## Na4SnP2 [R-3m]
MACE-MPA-0 (machine-learned potential) results
bulk modulus B_0: 27 GPa

## LaCu2GeSi [I4mm]
r2SCAN meta-GGA results
bulk modulus B_0: 107 GPa

## MnOs [Pm-3m]
r2SCAN meta-GGA results
bulk modulus B_0: 260 GPa

## Ni8Ga [I4/mmm]
PET-OMat-S (machine-learned potential) results
bulk modulus B_0: 195 GPa

## ZrGaSi2 [I4/mmm]
HSE06 hybrid DFT results
bulk modulus B_0: 116 GPa

## Ba2Fe2As4O11 [I4/mcm]
r²SCAN+U results
bulk modulus B_0: 65 GPa

## HfRh [P4/mmm]
PET-OMat-S (machine-learned potential) results
bulk modulus B_0: 180 GPa

## La4Ta2O11 [P4_2/n]
r2SCAN meta-GGA results
bulk modulus B_0: 117 GPa

## YPd12In3 [P4/mmm]
r2SCAN meta-GGA results
bulk modulus B_0: 153 GPa

## ReCu3Si8P12 [P1]
r2SCAN meta-GGA results
bulk modulus B_0: 104 GPa

## Ba2HfRuO6 [Fm-3m]
r2SCAN meta-GGA results
bulk modulus B_0: 176 GPa

## SrCaCu2Ge2 [P-3m1]
r2SCAN meta-GGA results
bulk modulus B_0: 60 GPa

## zinc manganite (ZnMn2O4) [I4_1/amd]
r²SCAN+U results
bulk modulus B_0: 157 GPa
experimental value: bulk modulus 197 GPa (powder, high-pressure X-ray diffraction)

## Sc2SnSb [R-3m]
r2SCAN meta-GGA results
bulk modulus B_0: 66 GPa

## Bi2SnSe4 [Cmcm]
r²SCAN+rVV10 results
bulk modulus B_0: 43 GPa

## Cu2F5 [P-1]
r2SCAN meta-GGA results
bulk modulus B_0: 50 GPa

## FeCoIrGa [F-43m]
r2SCAN meta-GGA results
bulk modulus B_0: 221 GPa

## Fe3Co4Ga [P4/mmm]
r2SCAN meta-GGA results
bulk modulus B_0: 205 GPa

## Ti4ZnC3 [P63/mmc]
r2SCAN meta-GGA results
bulk modulus B_0: 171 GPa

## V2B3 [Cmcm]
r2SCAN meta-GGA results
bulk modulus B_0: 294 GPa

## Y6AgAl [I4/mmm]
r2SCAN meta-GGA results
bulk modulus B_0: 51 GPa

## Li2CuFeRh4O9 [P-6m2]
r²SCAN+U results
bulk modulus B_0: 160 GPa

## Rh6Zn5Sb [Immm]
r2SCAN meta-GGA results
bulk modulus B_0: 194 GPa

## LaSnGe [Cmcm]
r2SCAN meta-GGA results
bulk modulus B_0: 57 GPa

## Na2CuSi4O10 [P-1]
r2SCAN meta-GGA results
bulk modulus B_0: 58 GPa

## BaMgCuSn2 [I-4m2]
r2SCAN meta-GGA results
bulk modulus B_0: 48 GPa

## CaB2S3O13 [P2_1/m]
r2SCAN meta-GGA results
bulk modulus B_0: 44 GPa

## PbSi2O6 [P42/mnm]
r²SCAN+rVV10 results
bulk modulus B_0: 248 GPa

## CaMg4Au5 [P4/mmm]
r2SCAN meta-GGA results
bulk modulus B_0: 83 GPa

## YRh3O6 [C2/m]
r2SCAN meta-GGA results
bulk modulus B_0: 145 GPa

## BaLaPd2Sn4 [Amm2]
r2SCAN meta-GGA results
bulk modulus B_0: 68 GPa

## Sc2GaTe [Cmcm]
r2SCAN meta-GGA results
bulk modulus B_0: 68 GPa